{"formula": "wollastonite (calcium metasilicate) (CaSiO3)", "sg": "P-1", "measured": "standard entropy 81.7 J/(mol K) (298.15 K, evaluated compilation)", "xc": "r²SCAN", "vibrational entropy at 50 K [J/(mol K)]": 3.5, "vibrational entropy at 100 K [J/(mol K)]": 17.5, "vibrational entropy at 200 K [J/(mol K)]": 51.5, "vibrational entropy at 298 K [J/(mol K)]": 81.5, "vibrational entropy at 600 K [J/(mol K)]": 150.5, "vibrational entropy at 1000 K [J/(mol K)]": 209.0}
{"formula": "cubic AlNiPdHf", "sg": "F-43m", "xc": "PBEsol+DMFT", "linear specific heat coefficient γ [mJ/(mol K²)]": 6.796}
{"formula": "hexagonal AlMgLa", "sg": "P63/mmc", "xc": "r²SCAN", "E above hull [meV/atom]": 66, "cohesive energy (E_coh) [eV per atom]": 3.36, "DOS at the Fermi level [per eV per atom]": 0.27, "unrenormalized Sommerfeld coefficient γ0 [mJ/(mol K²)]": 1.89, "mass per unit volume [g/cm3]": 4.00}
{"formula": "Pd2ZnIn", "sg": "Fm-3m", "xc": "r²SCAN", "E above hull [meV/atom]": 27, "cohesive energy (E_coh) [eV per atom]": 3.58, "DOS at the Fermi level [per eV per atom]": 0.34, "unrenormalized Sommerfeld coefficient γ0 [mJ/(mol K²)]": 3.20, "mass per unit volume [g/cm3]": 10.36}
{"formula": "BaCuInS3", "sg": "Cmcm", "xc": "r2SCAN, harmonic, at constant volume", "Cv (r2SCAN, harmonic, T = 298 K) [J/(mol K)]": 141.6}
{"formula": "rhombohedral Al2Ti3", "sg": "R-3m", "xc": "r²SCAN", "E above hull [meV/atom]": 32, "cohesive energy (E_coh) [eV per atom]": 4.60, "DOS at the Fermi level [per eV per atom]": 0.51, "unrenormalized Sommerfeld coefficient γ0 [mJ/(mol K²)]": 6.05, "mass per unit volume [g/cm3]": 3.98}
{"formula": "orthorhombic NiZrGe", "sg": "Pnma", "case": "+2% uniaxial strain along [010], other dimensions held", "xc": "PBEsol+DMFT", "linear specific heat coefficient γ [mJ/(mol K²)]": 2.154}
{"formula": "orthorhombic Ni5YP3", "sg": "Cmcm", "xc": "r²SCAN", "E above hull [meV/atom]": 23, "cohesive energy (E_coh) [eV per atom]": 5.00, "DOS at the Fermi level [per eV per atom]": 0.53, "unrenormalized Sommerfeld coefficient γ0 [mJ/(mol K²)]": 11.25, "mass per unit volume [g/cm3]": 6.82}
{"formula": "rhombohedral TaCaN2", "sg": "R-3m", "xc": "PBEsol, quasi-harmonic to first order, at constant pressure, with the electrons' part, if any", "PBEsol specific heat at constant pressure at room temperature [J/(mol K)]": 81.2}
{"formula": "tetragonal RuCeAsO", "sg": "P4/nmm", "xc": "r²SCAN", "E above hull [meV/atom]": 0.0, "cohesive energy (E_coh) [eV per atom]": 6.05, "DOS at the Fermi level [per eV per atom]": 0.60, "unrenormalized Sommerfeld coefficient γ0 [mJ/(mol K²)]": 5.64, "mass per unit volume [g/cm3]": 8.02}
{"formula": "monoclinic Er5Si4", "sg": "P21/c", "measured": "Er5Si4 (Pnma): density 7.983 g/cm³ (X-ray)", "xc": "r²SCAN", "E above hull [meV/atom]": 18, "DOS at the Fermi level [per eV per atom]": 0.44, "unrenormalized Sommerfeld coefficient γ0 [mJ/(mol K²)]": 9.36, "mass per unit volume [g/cm3]": 7.80, "total magnetic moment without the 4f contribution [μB per formula unit]": 0.32}
{"formula": "cubic Co6Ti2B", "sg": "Fm-3m", "case": "(111) surface plane, 8.4 Å film", "xc": "PBEsol+DMFT", "linear specific heat coefficient γ [mJ/(mol K²)]": 35.478}
{"formula": "Eu2O2Te", "sg": "I4/mmm", "xc": "r²SCAN", "E above hull [meV/atom]": 5, "cohesive energy (E_coh) [eV per atom]": 5.15, "DOS at the Fermi level [per eV per atom]": 1.03, "unrenormalized Sommerfeld coefficient γ0 [mJ/(mol K²)]": 12.10, "mass per unit volume [g/cm3]": 7.27, "spin-orbit-corrected formation energy per atom [eV per atom]": -2.714}
{"formula": "ScPdAuGa", "sg": "F-43m", "xc": "r²SCAN", "E above hull [meV/atom]": 90, "cohesive energy (E_coh) [eV per atom]": 4.34, "DOS at the Fermi level [per eV per atom]": 0.46, "unrenormalized Sommerfeld coefficient γ0 [mJ/(mol K²)]": 4.32, "mass per unit volume [g/cm3]": 10.35, "spin-orbit-corrected formation energy per atom [eV per atom]": -0.755}
{"formula": "BaCa2MgPt", "sg": "P4/mmm", "xc": "r²SCAN", "E above hull [meV/atom]": 81, "cohesive energy (E_coh) [eV per atom]": 3.18, "DOS at the Fermi level [per eV per atom]": 0.48, "unrenormalized Sommerfeld coefficient γ0 [mJ/(mol K²)]": 5.65, "mass per unit volume [g/cm3]": 4.26, "spin-orbit-corrected formation energy per atom [eV per atom]": -0.439}
{"formula": "non-crystalline Co55Fe24B21 (at.%)", "xc": "r²SCAN", "remark": "a learned potential made the glass", "vibrational entropy S_vib at room temperature [k_B per atom]": 2.97, "ZPE [meV/atom]": 49.7}